DFT results

Compound & Symmetry & Case & Functional & Remark & Result & expt. \\
\hline
N4 U1 W1 & No. 123 & ε$_{biax}$ = +1% in the (001) plane & HSE12 & - & mean atomic volume 10.8 Å^3/atom & - \\
Ga6 Sc1 Ti1 & No. 123 & - & r2SCAN & - & Sc 3d contribution to N(E$_{F}$) in states per eV per Sc atom 0.38; Ti 3d contribution to N(E$_{F}$) in states per eV per Ti atom 0.57; Ga 4s contribution to N(E$_{F}$) in states per eV per Ga atom 0.098; Ga 4p contribution to N(E$_{F}$) in states per eV per Ga atom 0.15 & - \\
Mg1 O6 Pd1 Y2 & No. 14 & hole-type charge carriers & r²SCAN + spin-orbit coupling & - & Seebeck coefficient at 900 K and a carrier concentration of 1e+18 cm⁻³ 811 μV/K; Seebeck coefficient at 900 K and a carrier concentration of 1e+19 cm⁻³ 612 μV/K; Seebeck coefficient at 900 K and a carrier concentration of 1e+20 cm⁻³ 414 μV/K; Seebeck coefficient at 900 K and a carrier concentration of 1e+21 cm⁻³ 219 μV/K & - \\
calcium hexaboride & No. 221 & - & r2SCAN & - & perceptual lightness L* 62; a* coordinate in CIELAB color space -1; CIELAB yellow-blue coordinate b* -7; chroma in the CIE L*a*b* colour space 7 & - \\
La5 Ni1 Zn2 & No. 55 & - & r2SCAN & - & ⟨V$_{Bader}$⟩(La) 28.1 Å³; ⟨V$_{Bader}$⟩(Ni) 28.0 Å³; ⟨V$_{Bader}$⟩(Zn) 31.6 Å³ & - \\
Fe3NiB2 & Fmm2 & - & r2SCAN & - & E$_{f}$ -0.23 eV atom⁻¹ & - \\
Ba1 Bi1 Ca1 F1 & No. 129 & - & PBEsol+D3 & - & softest optical mode frequency at q = 0 (negative if unstable) 43.71 cm⁻¹ & - \\
Cu1 H1 O5 Se1 Tl1 & No. 11 & - & r²SCAN+U & - & hull distance 0.0 meV atom⁻¹; ρ$_{calc}$ 5.76 g/cm³; formation energy per atom including spin-orbit coupling -0.928 eV atom⁻¹ & - \\
trirutile cobalt tantalate & - & - & PBE0 & - & calculated smallest direct gap 4.77 eV & band gap 3.22 eV (trirutile, powder, UV-Vis diffuse reflectance) \\
Pb2BiNbO6 & P4/mmm & - & PBEsol & - & softest optical mode frequency at q = 0 (negative if unstable) -217.2 cm⁻¹ & - \\
B5N3As2 & Cm & - & HSE06 & - & calculated minimum direct energy gap 1.049 eV & - \\
half-Heusler TaFeSb & - & temp. 300 K & r2SCAN & - & phonon frequency below which 50% of the heat is carried for a grain size of 100 nm 109 cm⁻¹; phonon frequency below which 90% of the heat is carried for a grain size of 100 nm 182 cm⁻¹ & - \\
I-42d MgGeP2(110) on P-3m1 SnS2(0001) & - & - & r²SCAN+rVV10 & - & interfacial work of separation 0.141 J/m2; shortest interatomic distance across the interface 2.15 Å; interface dipole potential -0.665 eV & - \\
TaSn3S6Se2 & - & neutral S vacancy (site 3 of 6) in a sheet, 36-atom cell, from the pure elements & r²SCAN+SOC & doubtful: it includes the strain energy of another functional's geometry & defect formation energy 1.91 eV & - \\
scheelite lithium holmium fluoride & - & - & r²SCAN shifted to the HSE06 gap & 4f levels left out & photon energy at which the direct absorption coefficient reaches 1 μm⁻¹ 10.31 eV; calculated onset energy in excess of the band gap E$_{g}$ 0.03 eV; photon energy at which the direct absorption coefficient reaches 10 μm⁻¹ 10.80 eV; direct-transition absorption coefficient α(589 nm) 0.00 per μm; η$_{max}$ of an ideal 0.5 μm thick solar cell (direct transitions only) 0.0 % & - \\
Au2 Ga3 Mg2 & No. 12 & - & r2SCAN & - & V$_{zz}$ at the Mg nucleus -0.92 ×10²¹ V/m²; electric field gradient asymmetry η at the magnesium nucleus 0.86; Mg NQCC (absolute value) 4.41 MHz; highest-frequency Mg NQR line 1.19 MHz & - \\
CdScSe2 & R-3m & - & PBEsol & - & E$_{f}$ -1.05 eV atom⁻¹ & - \\
As1 Mn1 S1 & No. 31 & - & r2SCAN & - & normalized volume derivative of the magnetic moment, (V/M)(dM/dV) 0.69; K 62.6 GPa & - \\
orthorhombic perovskite lanthanum titanium oxynitride & No. 74 & - & r2SCAN & - & conduction-band effective mass 0.93 m_e & - \\
NaBiTeS & R3m & - & r²SCAN+rVV10 & - & electron DOS mass m$_{de}$ 0.30 m_e; N$_{c}$ at 300 K 4.1e+18 cm^-3; ΔE to next CB 0.83 eV; valence-band hole effective mass 1.0 m_e; hole density-of-states effective mass 6.2 m_e; 300 K effective density of valence-band states N$_{V}$ 3.9e+20 cm^-3 & - \\
Gd1 O7 Sb1 Y2 & No. 63 & - & r2SCAN & - & V$_{zz}$ at the Sb nucleus 13.5 ×10²¹ V/m²; electric field gradient asymmetry η at the antimony nucleus 0.29; Sb NQCC (absolute value) 177 MHz; highest-frequency Sb NQR line 52.2 MHz & - \\
S2 Se1 Zn3 & No. 9 & Li$_{\mathrm{Zn}}$ center, Wyckoff position 4a (0.02, 0.24, 0.5) & r²SCAN with HSE06 band edges & - & acceptor ionization energy (0/−) 0.10 eV; (0/−) acceptor level below the conduction band 2.89 eV & - \\
Ag1 Pd1 Ti2 & No. 225 & - & HSE06 & - & softest optical mode frequency at q = 0 (negative if unstable) 85.83 cm⁻¹ & - \\
SmCrTeO6 & P-31c & at 600 K & r²SCAN+U & - & phonon frequency below which 50% of the heat is carried for a grain size of 100 nm 83 cm⁻¹; phonon frequency below which 90% of the heat is carried for a grain size of 100 nm 331 cm⁻¹ & - \\